Simulation summary

r²SCAN run on cubic CaLa3Ru (No. 221) finished: bulk modulus B = 39 GPa
r²SCAN run on IrRh2Zn (Cmmm) finished: bulk modulus B = 259 GPa
r²SCAN run on InAl2CrS6 (C2/c) finished: bulk modulus B = 79 GPa
HSE06+D3 run on orthorhombic samarium aluminate (No. 62) finished: bulk modulus B = 209 GPa; vs lab value: bulk modulus = 198 GPa (orthorhombic perovskite, Brillouin scattering)
r2SCAN+rVV10 run on triclinic CsCuS6 (No. 2) finished: bulk modulus B = 19 GPa
r2SCAN+rVV10 run on orthorhombic Sb2SeS2 (No. 62) finished: bulk modulus B = 30 GPa
r²SCAN run on orthorhombic Tl5SbO5 (No. 36) finished: bulk modulus B = 22 GPa
r²SCAN run on hexagonal Hf6CuAl2 (No. 189) finished: bulk modulus B = 125 GPa
BEEF-vdW run on cubic antiperovskite Ca3SiO finished: bulk modulus B = 58 GPa
r²SCAN run on tetragonal MgZrAl2 (No. 123) finished: bulk modulus B = 93 GPa
GGA-PBEsol run on hexagonal VMnCo6 (No. 187) finished: bulk modulus B = 290 GPa
r²SCAN run on monoclinic Sr2InZrO6 (No. 14) finished: bulk modulus B = 133 GPa
r2SCAN+rVV10 run on hexagonal YAl3C3 (No. 194) finished: bulk modulus B = 169 GPa
SCAN run on magnesite (MgCO3) (R-3c) finished: bulk modulus B = 123 GPa; vs lab value: bulk modulus = 107 GPa (calcite structure, powder, 300 K, high-pressure energy-dispersive XRD)
r2SCAN+rVV10 run on monoclinic Ag2ZrTe3 (No. 12) finished: bulk modulus B = 41 GPa
r2SCAN+rVV10 run on K3TlBr4 (I4/mmm) finished: bulk modulus B = 19 GPa